DFT results

Compound  Space group  System  observed  Method  Remark  Result
BaTa₆O₁₆  Amm2  -  -  HSE06 hybrid DFT  -  theoretical maximum gap around the Fermi energy 3.765 eV; theoretical highest occupied to lowest unoccupied eigenvalue gap 3.765 eV
ordered In₀.₂Ga₀.₄Al₀.₄P  I4̄m2  neutral Cuᵢ defect, 30-atom host supercell  -  r2SCAN+SOC  -  theoretical maximum gap around the Fermi energy 1.363 eV; theoretical highest occupied to lowest unoccupied eigenvalue gap 0.000 eV
Ga₅AlP₆  Pmm2  neutral Al_P defect (site 2 of 4), 24-atom host supercell  -  r2SCAN meta-GGA  doubtful: the moment doesn't fit the electron count, so bands are partly filled on this k-mesh  theoretical maximum gap around the Fermi energy 0.445 eV; theoretical highest occupied to lowest unoccupied eigenvalue gap 0.000 eV
beta′-molybdenum trioxide  P2₁/c  Ge_Mo defect (site 2 of 2), site fraction 1/8  undoped MoO3 (Pnma): optical gap = 3.1 eV (commercial sample, approximate, optical absorption edge)  DD-r2SCANH  -  theoretical maximum gap around the Fermi energy 2.997 eV; theoretical highest occupied to lowest unoccupied eigenvalue gap 2.997 eV; total magnetization of the cell 2 Bohr magnetons; maximum site-projected spin moment 0.828 Bohr magnetons
SrCuAs  I4₁md  neutral Cu_As defect, 54-atom host supercell  -  HSE06 hybrid DFT  doubtful  theoretical maximum gap around the Fermi energy 0.214 eV
NaAg₂SbBr₆  R3  -  -  HISS  -  theoretical maximum gap around the Fermi energy 3.795 eV; theoretical highest occupied to lowest unoccupied eigenvalue gap 3.795 eV
ordered GaTe₀.₂₅S₀.₇₅  P3m1  neutral V_Ga defect (site 1 of 4), 32-atom host supercell  -  r2SCAN+D3(BJ)-ATM  doubtful: the moment doesn't fit the electron count, so bands are partly filled on this k-mesh  theoretical maximum gap around the Fermi energy 0.717 eV; theoretical highest occupied to lowest unoccupied eigenvalue gap 0.000 eV
SrAlNbO₅  C2/c  neutral V_Al defect, 32-atom host supercell  -  GGA-PBEsol  -  theoretical maximum gap around the Fermi energy 2.503 eV; theoretical highest occupied to lowest unoccupied eigenvalue gap 0.117 eV
ordered In₀.₂₅Ga₀.₇₅P₀.₅As₀.₅  Amm2  -  -  HSE06 hybrid DFT  -  theoretical maximum gap around the Fermi energy 1.360 eV; theoretical highest occupied to lowest unoccupied eigenvalue gap 1.360 eV
AgGaGeSe₄  I4̄  -  Ag0.5Ga0.5Ge0.5Se2 (alloy, I-42d): band gap = 1.86 eV  r2SCAN meta-GGA  -  theoretical maximum gap around the Fermi energy 1.605 eV; theoretical highest occupied to lowest unoccupied eigenvalue gap 1.605 eV
ordered W₀.₅Mo₀.₅Se₁.₅Te₀.₅  P6̄m2  neutral Se_W defect, 48-atom host supercell  -  vdW-DF2  -  theoretical maximum gap around the Fermi energy 0.293 eV; theoretical highest occupied to lowest unoccupied eigenvalue gap 0.041 eV
Na2AuCoO4  Amm2  F substituting for O (5-fold site), 1 in 16  -  HISS  not the ground state  theoretical maximum gap around the Fermi energy 3.783 eV; theoretical highest occupied to lowest unoccupied eigenvalue gap 3.783 eV; total magnetization of the cell 9 Bohr magnetons; maximum site-projected spin moment 2.584 Bohr magnetons
Al₂B₅N₇  R3m  -  -  HSE06 hybrid DFT  -  theoretical maximum gap around the Fermi energy 4.302 eV; theoretical highest occupied to lowest unoccupied eigenvalue gap 4.302 eV
ordered Sn₀.₁₈₇₅Si₀.₈₁₂₅  Cm  -  -  HSE06 hybrid DFT  -  theoretical maximum gap around the Fermi energy 0.733 eV; theoretical highest occupied to lowest unoccupied eigenvalue gap 0.733 eV
Al₂TeSe₄  I4/m  -  -  HSE06 hybrid DFT  -  theoretical maximum gap around the Fermi energy 2.237 eV; theoretical highest occupied to lowest unoccupied eigenvalue gap 2.237 eV
Ga₆AlP₇  R3m  Te_P defect (site 3 of 7), site fraction 1/21  -  HSE06 hybrid DFT  -  theoretical maximum gap around the Fermi energy 2.092 eV; theoretical highest occupied to lowest unoccupied eigenvalue gap 0.000 eV